orthorhombic RaGeO$_{3}$ [P2$_{1}$2$_{1}$2$_{1}$]; DFT-r2SCAN; Bader volume averaged over Ra sites 29.9 Å³; Bader volume averaged over Ge sites 8.1 Å³; Bader volume averaged over O sites 17.5 Å³
orthorhombic Ca$_{5}$Rh$_{2}$Ag$_{2}$ [Cmce]; DFT-r2SCAN; small-sphere absorption in water over the 400–700 nm range 24 μm²/μm³; small-sphere absorption in water over the 700–1350 nm range 7.3 μm²/μm³
trigonal NaCuSi$_{3}$S$_{7}$ [P3$_{1}$]; DFT-r2SCAN; volumetric mass density 2.56 g/cm³; energy relative to the most stable decomposition products 89 meV atom⁻¹; cohesive energy E$_{c}$ 4.04 eV per atom
monoclinic Lu$_{2}$TiO$_{5}$ [C2/c]; r²SCAN+rVV10; ΔE$_{f}$ -3.7 eV per atom
SrPt2Ge [P63/mmc]; DFT-HSE06; computed band gap 0.0 eV
tetragonal TaO$_{2}$ [I4$_{1}$/a]; DFT-r2SCAN; average volume per atom 12 Å3/atom; vs lab value: volume 11.31 Å³/atom (diffraction)
orthorhombic PtAg$_{3}$Cu$_{4}$ [Pmm2], (010) in-plane biaxial strain of +1.5%, no out-of-plane cell relaxation; DFT-r2SCAN; DOS within ~0.2 eV of E$_{F}$ 0.235 states/eV per atom; energy difference ΔE with respect to the unstrained lattice 5.360 meV atom⁻¹; mean in-plane stress σ$_{∥}$ (positive = tensile) 4.114 GPa
orthorhombic Pd$_{3}$Cu$_{5}$ [Cmmm], neutral interstitial O atom, 32-atom supercell; DFT-PBEsol; DOS within ~0.4 eV of E$_{F}$ 0.573 states/eV per atom
monoclinic BaSc$_{2}$F$_{8}$ [C2/m]; DFT-HSE06; computed E$_{g}$ (direct) 8.06 eV; bandgap calculated with spin–orbit coupling (SOC) 8.03 eV
tetragonal La$_{2}$MgIr$_{3}$Sb$_{4}$ [P-4m2]; DFT-r2SCAN; Bader volume averaged over La sites 22.9 Å³; Bader volume averaged over Mg sites 6.2 Å³; Bader volume averaged over Ir sites 25.6 Å³; Bader volume averaged over Sb sites 24.6 Å³
trigonal Sr$_{3}$Rh$_{2}$Pd$_{2}$Sb$_{4}$ [P-3m1]; r²SCAN+rVV10; Bader volume averaged over Sr sites 19.8 Å³; Bader volume averaged over Rh sites 24.3 Å³; Bader volume averaged over Pd sites 26.3 Å³; Bader volume averaged over Sb sites 31.1 Å³
rhombohedral Sc$_{5}$SiTe$_{4}$ [R-3m]; r²SCAN+rVV10; ΔE$_{f}$ -1.3 eV per atom
monoclinic LiSi$_{2}$O$_{2}$(AsO$_{4}$) [C2/c]; DFT-r2SCAN; average Bader charge of Li 0.91 e; average Bader charge of Si 3.33 e; average Bader charge of As 1.87 e; average Bader charge of O -1.57 e
monoclinic CrSbO$_{5}$ [C2/c], 300 K; r²SCAN+U; heat-carrier mean free path (median) 48 nm; median group velocity of heat-carrying phonons 3.0 km s⁻¹; median lifetime of heat-carrying phonons 14 ps
tetragonal Lu$_{2}$ZnIn [P4/mmm]; HSE12s; DOS within ~0.4 eV of E$_{F}$ 0.497 states/eV per atom
monoclinic Tl$_{2}$Zn$_{3}$RhF$_{12}$ [C2/m]; DFT-r2SCAN; average volume per atom 16 Å3/atom
NaZnSiO4H [P2_12_12_1, no. 19]; DFT-r2SCAN; one-dimensional rms displacement of Na atoms at 298 K 0.132 angstrom; one-dimensional rms displacement of Zn atoms at 298 K 0.090 angstrom; one-dimensional rms displacement of H atoms at 298 K 0.143 angstrom; one-dimensional rms displacement of Si atoms at 298 K 0.081 angstrom; one-dimensional rms displacement of O atoms at 298 K 0.105 angstrom
orthorhombic Sr$_{6}$Ag$_{2}$Ga [Fmmm]; DFT-r2SCAN; elastic constant C$_{11}$ 40.3 GPa; elastic constant C$_{12}$ 10.8 GPa; elastic constant C$_{13}$ 16.0 GPa; elastic constant C$_{22}$ 34.5 GPa; elastic constant C$_{23}$ 10.8 GPa; elastic constant C$_{33}$ 40.2 GPa
MgMoN2 [P63/mmc], Ga substituting for Mg, 1 in 8; DFT-HSE06 (remark: doubtful: it includes the strain energy of another functional's geometry); substitution energy E$_{sub}$ 3.6 eV
trigonal Ba$_{3}$NiSn$_{2}$O$_{9}$ [P-3m1], 600 K; r²SCAN+U; heat-carrier mean free path (median) 11 nm; median group velocity of heat-carrying phonons 3.0 km s⁻¹; median lifetime of heat-carrying phonons 3.2 ps
tetragonal SrPa$_{2}$O$_{6}$ [I4/mmm], (100)-oriented surface; DFT-r2SCAN; VBM depth below vacuum 5.0 eV
rhombohedral Ca$_{2}$Hf$_{7}$O$_{16}$ [R-3]; PBE0; clamped-ion dielectric permittivity ε(∞) 3.97; lowest Γ-point optical vibrational wavenumber 98 cm⁻¹; highest Γ-point phonon frequency including LO–TO splitting 806 cm⁻¹
cubic MgHfRuRh [F-43m]; DFT-r2SCAN; modulus of elasticity in shear 80.1 GPa; Young's modulus of elasticity 208 GPa; ν 0.30; volumetric mass density 10.7 g/cm³; K 171 GPa; universal anisotropy index A^U 0.02
Tl2PtCl6 [Fm-3m], (331) surface, ending in 2 Cl (out of TlCl3) over TlCl (out of TlCl3) and Pt, from the bulk band edges; DFT-HSE06; VBM depth below vacuum 7.8 eV
Ta3AlC2 [P63/mmc], at 600 K; DFT-r2SCAN; median velocity of phonons carrying heat along the worst-conducting direction 2.1 km s⁻¹; median τ$_{ph}$ (heat carriers, lowest-κ direction) 28 ps
Sb$_{2}$Se$_{3}$(100) with a CsBr(100) overlayer; r²SCAN+rVV10; W$_{sep}$ 0.134 J/m²; shortest distance across the interface 3.58 angstrom; interfacial dipole -0.490 eV
CdTiAlGa [Pmmm], 3 + 3 superlattice; DFT-PBEsol (remark: doubtful: differences from other cells or methods may come from unequal k-meshes, smearings or other settings); G$_{H}$ 64.17 GPa; Hill-averaged Young's modulus 160.1 GPa
tetragonal PrAgOSe [P4/nmm]; DFT-r2SCAN; density-of-states mass of conduction electrons 0.29 m₀; N$_{C}$ (300 K) 3.8e+18 cm⁻³; ΔE to next CB 1.51 eV; effective mass of holes 0.75 m₀; effective hole mass for density of states calculations 1.9 m₀; effective valence band density of states (300 K) 6.4e+19 cm⁻³
rhombohedral LiAgCl$_{2}$ [R-3m], (11-26)-oriented surface; DFT-r2SCAN; E$_{surf}$ 0.3 J/m²
cubic RuPdAs [F-43m], fixed RuPdP cell; DFT-r2SCAN; average nearest-neighbor distance ⟨d$_{NN}$⟩ 2.407 angstrom; ⟨d$_{NN}$⟩ (As site, 8-fold coordination) 2.407 angstrom
rhombohedral FeGa [R-3m]; DFT-r2SCAN; max. atomic moment 2.68 Bohr magnetons; saturation magnetization 1.03 T; absolute spin polarisation at the Fermi level 64 %; ferromagnetic stabilization energy relative to the lowest competing magnetic order 7 meV per magnetic atom
HgBe3S2Se2 [Pmm2], +1.6% biaxial strain in the (001) plane; evGW0@r²SCAN; computed minimum direct energy gap 2.872 eV